compound & space group & case & theory & remark & result & experiment \\
\hline
MgZn3SeTe3 & R3m & - & DFT-r2SCAN & - & calculated minimum direct band gap 1.918 eV & - \\
NbPtTi2 & Ama2, no. 40 & - & DFT-r2SCAN & - & maximum local spin magnetic moment μ_spin within a sphere 0.37 μB & - \\
MoN3Y & Ama2, no. 40 & - & DFT-r2SCAN & - & distance to the convex hull 34 meV/atom; cohesive energy Ec 5.90 eV per atom; theoretical density 5.16 g/cm^3 & - \\
Fe2LuO4 & R-3m, no. 166 & - & r2SCAN+D4 & - & volume 11.9 Å3/atom & volume 12.34 Å³/atom (diffraction) \\
BeS2Zn & P-4m2, no. 115 & hole transport & HSE06 + SOC & - & Seebeck coefficient at 300 K and a carrier concentration of 1e+18 cm⁻³ 517 uV/K; Seebeck coefficient at 300 K and a carrier concentration of 1e+19 cm⁻³ 324 uV/K; Seebeck coefficient at 300 K and a carrier concentration of 1e+20 cm⁻³ 155 uV/K; Seebeck coefficient at 300 K and a carrier concentration of 1e+21 cm⁻³ 53 uV/K & - \\
CaCoIn & Pnma, no. 62 & - & DFT-r2SCAN & doubtful: a missing or small moment may come from starting with too little spin, or none & theoretical density 5.731 g/cm^3; ⟨dNN⟩ 2.776 Å; lattice parameter a 7.212 Å; unit-cell edge length b 4.307 Å; length of lattice vector c 7.978 Å; ⟨dNN⟩ (Co site, 9-fold coordination) 2.893 Å & - \\
As4CaLi2Na3NbNi & P1, no. 1 & - & r2SCAN+rVV10 & - & calculated band gap 0.60 eV & - \\
LiHgBr3 & C2/m & -0.5% biaxial strain in the (001) plane & r2SCAN+D3(BJ) & - & frequency of the lowest Γ-point optical mode (negative values denote imaginary frequencies) 10.88 cm^-1 & - \\
Pd4Au5 & I4/mmm & - & the bands' velocities (r2SCAN, with PBEsol's spin-orbit correction) & - & plasma energy ħω_p calculated with r2SCAN, including any SOC shift 5.98 eV & - \\
Cu3KO2 & P-3m1, no. 164 & - & r2SCAN+rVV10 & - & magnetic moment per atom 0.00 μB per atom & - \\
InS6Sc3 & R3, no. 146 & Cr_{Sc}, crystallographic site 3a located at 0, 0, 0.2 & r2SCAN with HSE06 band edges & - & (+2/+1) CTL above the VBM 0.10 eV; (+2/+1) CTL below the CBM 2.30 eV; (+1/0) CTL above the VBM 0.23 eV; (+1/0) CTL below the CBM 2.17 eV; (0/-1) CTL above the VBM 2.11 eV; (0/-1) CTL below the CBM 0.29 eV & - \\
Ag3F7Fe & Cm, no. 8 & - & r2SCAN+U & - & silver 4d occupation number per atom 9.7; mean energy of the filled silver 4d states measured from the valence band edge -1.51 eV; iron 3d occupation number per atom 5.5; mean energy of the filled iron 3d states measured from the valence band edge -6.53 eV; fluorine 2p occupation number per atom 5.7; mean energy of the filled fluorine 2p states measured from the valence band edge -3.90 eV & - \\